formula & method & unit cell volume [Å³] \\
\hline
Sm2SCl4 (C2/c, 28 atoms per cell, diffraction) & experiment & 675.6 \\
AlVMoO7 (Pnma, Z = 4, 293 K, diffraction) & experiment & 559.4 \\
BaMg2Au (Cmcm, 16 atoms per cell, single crystal, single-crystal X-ray diffraction) & experiment & 447.1 \\
MnH5C3N2Cl3 (C2/c, Z = 8, 100 K, diffraction) & experiment & 1503 \\
PbTiO3 (tetragonal perovskite, P4mm, 5 atoms per cell, 300 K) & experiment & 63.28 \\
Sb (trigonal, hexagonal axes, R-3m, hexagonal axes, 6 atoms per cell) & experiment & 180.1 \\
ScTlTe2 (R-3m, hexagonal axes, 12 atoms per cell, powder) & experiment & 370.4 \\
Si3Bi4O12 (I-43d, 76 atoms per cell, diffraction) & experiment & 1086 \\